[r2SCAN meta-GGA] rhombohedral La3YO6 (R-3, #148): lattice thermal conductivity in its best direction at 300 K by the Boltzmann equation in r2SCAN = 7.62 W/(m K)
[r²SCAN+rVV10] tetragonal MgHgCd2S4 (I-42m, #121): lattice thermal conductivity in its best direction at 300 K by the Boltzmann equation in r2SCAN = 2.25 W/(m K)
[r2SCAN meta-GGA] ZnPt3O7 (R-3), temperature: 300: lattice thermal conductivity in its best direction at 300 K by the Boltzmann equation in r2SCAN = 73.12 W/(m K), mean lattice thermal conductivity with one isotope of each element at 300 K by the Boltzmann equation in r2SCAN = 52.51 W/(m K), share of the heat-carrying phonons' scattering that is by four-phonon collisions at 300 K by the Boltzmann equation in r2SCAN = 6.5 %, free path beyond which half of the heat is carried at 300 K by the Boltzmann equation in r2SCAN = 287.5 nm, lattice thermal conductivity along a at 300 K by the Boltzmann equation in r2SCAN = 73.12 W/(m K), lattice thermal conductivity along b at 300 K by the Boltzmann equation in r2SCAN = 73.12 W/(m K)
[r2SCAN meta-GGA] Ga2Sn2Se5 (Pna21): lattice thermal conductivity in its best direction at 300 K by the Boltzmann equation in r2SCAN = 1.13 W/(m K)
[r2SCAN meta-GGA] Sc2Ti2O7 (C2/m): lattice thermal conductivity in its best direction at 300 K by the Boltzmann equation in r2SCAN = 7.76 W/(m K)
[r2SCAN meta-GGA] Ga2AlN3 (Imm2): lattice thermal conductivity in its best direction at 300 K by the Boltzmann equation in r2SCAN = 149.62 W/(m K)
[r²SCAN+rVV10] tetragonal lithium calcium germanate (I-42m, #121): lattice thermal conductivity in its best direction at 300 K by the Boltzmann equation in r2SCAN = 10.08 W/(m K)
[r²SCAN+rVV10] trigonal SrCd2Sb2 (P-3m1, #164), temperature: 300: lattice thermal conductivity in its best direction at 300 K by the Boltzmann equation in r2SCAN = 2.97 W/(m K), mean lattice thermal conductivity with one isotope of each element at 300 K by the Boltzmann equation in r2SCAN = 2.64 W/(m K), share of the heat-carrying phonons' scattering that is by four-phonon collisions at 300 K by the Boltzmann equation in r2SCAN = 13.5 %, free path beyond which half of the heat is carried at 300 K by the Boltzmann equation in r2SCAN = 50.5 nm, lattice thermal conductivity along a at 300 K by the Boltzmann equation in r2SCAN = 2.97 W/(m K), lattice thermal conductivity along b at 300 K by the Boltzmann equation in r2SCAN = 2.97 W/(m K); vs experimental value: thermal conductivity 2 W/(m K) (polycrystal, 300 K, less the electrons' part)